Simulation summary

- GaSb: DFT (LDA) volume 28 Å³ per atom
- rhombohedral AuNa3S2 (space group R-3c): DFT-PBE volume 24 Å³ per atom; vs measured: volume 23.31 Å³/atom (diffraction)